Simulation summary

Crystal & Space group & System & Theory & Remark & Calculated band gap E$_{g}$ [eV] & observed \\
\hline
Y$_{2}$ZrIr$_{3}$ & P4/mmm & -2% biaxial strain in the (001) plane & v2-sregTM & - & 0.00 & - \\
Ti$_{5}$Si$_{3}$ & P6$_{3}$/mcm & - & r²SCAN & - & 0.00 & band gap 0 eV (metallic, no gap) \\
Mn2In3 & P4/m & - & HISS & not the ground state & 0.00 & - \\
AuCl3 & P21/c & +2.25% biaxial strain in the (001) plane, other dimensions held & revPBE0 & - & 3.16 & - \\
CsVCl$_{3}$ & P6$_{3}$/mmc & - & GW (G0W0 from r2SCAN) & - & 4.59 & - \\
TiZrMoSi$_{6}$ & P2 & - & r²SCAN & - & 0.00 & - \\
Ta$_{2}$WGa$_{2}$ & P4/mbm & - & r²SCAN & - & 0.00 & - \\
Y5InSe4 & I4/m & - & r2SCAN+rVV10 & - & 0.00 & - \\
Ba4N5Pu & I4, tetragonal & - & r²SCAN & - & 0.81 & - \\
CdI2-type CoI$_{2}$ & - & on the r2SCAN+U+rVV10 structure & G0W0 from r2SCAN+U with spin-orbit coupling & - & 2.98 & - \\
KGdS$_{2}$ & R$\bar{3}$m & - & HSE & - & 3.24 & KGdS2 (R-3m): band gap 3.76 eV (doped, band edge in photoluminescence excitation) \\
CuPd$_{2}$S$_{4}$ & Cmmm & - & HSE & - & 0.00 & - \\
KHgCdGaPo$_{4}$ & I$\bar{4}$ & - & HSE06+D3 & - & 0.00 & - \\
WAsBi & I4/mmm & on the lattice of WSbBi & r2SCAN+rVV10 & - & 0.00 & - \\
BaY$_{2}$S$_{4}$ & Pnma & - & HSE & - & 2.68 & - \\
NiVF$_{6}$ & P$\bar{1}$ & - & r2SCAN+U & - & 1.42 & - \\
Ti3IrGa2 & C2/c & - & r²SCAN & - & 0.00 & - \\
Ge2Se3S & I212121 & - & HSE & - & 1.95 & - \\
Cu2(SeH)Se & C2/m & - & HSE & - & 0.00 & - \\
La$_{3}$BiO$_{6}$ & Ia$\bar{3}$ & - & HSE & - & 3.51 & - \\
TlMnAuS$_{2}$ & Cmme & - & HSE & - & 1.49 & - \\
KCu$_{4}$AsS$_{4}$ & P2$_{1}$ & on the r2SCAN structure & mBJ & - & 1.55 & - \\
wurtzite ZnTe & P63mc & +1.2% shear strain between [11-20] and [0001] & HSE & - & 2.26 & ZnTe (P63mc): band gap 2.3 eV (nanostructure, micro-photoluminescence of single nanowires at room temperature) \\
Rb$_{2}$NiCl$_{6}$ & Fm$\bar{3}$m & - & HSE & - & 1.65 & - \\